1. KInC2O6 (R-3), +1.6% biaxial strain in the (0001) plane: r2SCAN+D3(BJ)-ATM theoretical E_g^dir 4.657 eV
2. Sb6S4Te5 (Cm), atomically thin sheet, 1 layer: r2SCAN+D3(BJ) theoretical E_g^dir 1.017 eV
3. BTe (Fmm2): mTASK theoretical E_g^dir 3.097 eV
4. BaTa2As2O11 (R-3m): CAM-B3LYP theoretical E_g^dir 7.599 eV
5. MgSnZn2O4 (Pmm2): HSE theoretical E_g^dir 2.225 eV
6. chalcopyrite CdGeAs2, +2.4% shear strain between [001] and [110]: B1WC theoretical E_g^dir 0.380 eV [measured: unstrained CdGeAs2 (I-42d): band gap = 0.53 eV]
7. C14H12F12I2N2 (P-1), at 2 GPa: HSE06+D3(BJ) theoretical E_g^dir 5.199 eV
8. CuBSSe (Cc), +1.6% biaxial strain in the (100) plane, other dimensions held: HSE theoretical E_g^dir 2.450 eV, median photon energy hν for optical transitions 6.724 eV, energy relative to the unstrained structure 6.172 meV per atom, mean in-plane stress (negative in compression) 3.846 GPa
9. MgCd5Se6 (R3): HLE17 theoretical E_g^dir 1.838 eV
10. C5H4N2O2 (P2_1/m), at 2 GPa: DD-r2SCANH theoretical E_g^dir 5.923 eV
11. Ta4Os2NiPdSn4 (I-4), +3% biaxial strain in the (001) plane, other dimensions held: r2SCAN+rVV10 theoretical E_g^dir 1.027 eV
12. trigonal GeSb4Te7, +1.5% shear strain between [0001] and [1-100]: HSE theoretical E_g^dir 0.553 eV
13. CsLiTeBr4Cl2 (C2), at 4 GPa: sX-LDA theoretical E_g^dir 2.841 eV
14. NaAg2AlCl6 (R3): RS-DDH theoretical E_g^dir 5.564 eV
15. CdZn3S4 (Amm2): HSE theoretical E_g^dir 2.846 eV [measured: Cd0.25Zn0.75S (alloy, P63mc): band gap = 3.2 eV (film, optical absorption)]
16. SbPTe2S4 (P1), on the lattice of AsPTe2S4: BLYP theoretical E_g^dir 0.793 eV
17. C2F4 (P2_1/c): r2SCAN+D3(BJ) theoretical E_g^dir 5.476 eV
18. xenotime YPO4 (I4_1/amd): GGA-PBEsol theoretical E_g^dir 6.067 eV [measured: optical gap = 8.55 eV (powder, 7 K, exciton peak in VUV luminescence excitation spectrum)]
19. NaSrBi(10-10) surface (P-62m), 21.6 Å film: PBEsol+D3(BJ) theoretical E_g^dir 0.189 eV
20. RbSiH2 (C2), +2% biaxial strain in the (100) plane: HSE03 theoretical E_g^dir 2.801 eV
21. Li3NbO4 (I4/mmm), -0.75% biaxial strain in the (110) plane: HSE theoretical E_g^dir 2.728 eV, energy relative to the unstrained structure 0.761 meV per atom, mean in-plane stress (negative in compression) -1.850 GPa
22. In8P7As (Fmm2): SCAN0 theoretical E_g^dir 1.998 eV
23. Kr (Fm-3m), at 2 GPa: HISS theoretical E_g^dir 9.486 eV, median photon energy hν for optical transitions 14.61 eV [measured: Kr (solid, Fm-3m) at ambient pressure: band gap = 11.6 eV (single crystal)]
24. SrYAuS3 (Cmcm): WC theoretical E_g^dir 1.488 eV
25. TaMoReSe6 (Cm), +1.5% shear strain between [001] and [010]: HSE06+D3(BJ) theoretical E_g^dir 1.400 eV
26. Ba3OS2 (P-3m1), +2.4% uniaxial strain along [1-100], other dimensions held: B1WC theoretical E_g^dir 3.219 eV
27. RbCuCl3(100) surface (I4/mmm), 6.8 Å film: GGA-PBEsol theoretical E_g^dir 0.686 eV
28. CaCdZn2S4 (Amm2): r²SCAN theoretical E_g^dir 2.183 eV
29. Cs2BaClI3 (Immm): HSE theoretical E_g^dir 4.665 eV
30. Li4Sr4As3P (Pm), at 3 GPa: mBJ theoretical E_g^dir 1.576 eV
31. Mg2CdTe3 (Cmc2_1): HSE theoretical E_g^dir 2.712 eV
32. C2H6Zn (P21/c), at 1 GPa: HSE06+D3 theoretical E_g^dir 5.713 eV